formula	space group	functional	volume [Å³ per atom]	lab value
Ba3AgSn3	C2/m, no. 12	r2SCAN+rVV10	35.5	-
orthorhombic PbF2	-	r2SCAN meta-GGA	16.0	volume = 16.01 Å³/atom (diffraction)
VFe5AlSi3	R3m, no. 160	r2SCAN meta-GGA	10.6	-
K4Au4SnPb	C2, no. 5	DFT (PBEsol)	29.5	-